Calculated properties

crystal	symmetry	method	volume [Å³ per atom]	experiment
SrNI	#12	r²SCAN	29.6	-
BaPdBi2	#63	r²SCAN	31.1	-
HgCd2F6	#164	r2SCAN+rVV10	13.3	-
IrAsSe	#198	r²SCAN	17.8	-
CsRbPb2F6	Pmc21	r2SCAN+rVV10	20.3	-
antiperovskite Sc3InN	#221	AM05	17.4	volume = 17.60 Å³/atom (diffraction)
TaP	Fdd2	GGA-PBEsol	15.5	-
AlInN2	#8	GGA-PBEsol	12.8	-
PbWO4	#141	r²SCAN	17.3	PbWO4 (I41/a): volume = 14.87 Å³/atom (1 K, diffraction)
BaMg4Cd4	#139	GGA-PBEsol	24.8	-
Rb2Pd3Se4	#69	r²SCAN	27.5	-
LiSbS2	#15	rev-vdW-DF2	20.8	-
TaWMo2	Fm-3m	LDA	15.5	-
CuMgPdSn	F-43m	optB88-vdW	16.9	-
NaTl-type LiZn	#227	r²SCAN	14.2	volume = 15.14 Å³/atom (diffraction)
ErGa2	#191	r²SCAN	20.2	volume = 20.66 Å³/atom (diffraction)
AlB2N3	#119	MS2	7.2	-
HfWN	#156	MACE-MPA-0 (machine-learned potential)	13.6	-
LaAuS	#62	r2SCAN+rVV10	25.4	-
Ta4CAs2N	#164	r²SCAN	14.2	-
Hf4Sb2H	#139	r²SCAN	19.0	-
RuAs	#62	r2SCAN+rVV10	15.1	-
LiTbNiSb2	#129	r²SCAN	21.2	-
KRh2Ge2	#139	r²SCAN	20.4	-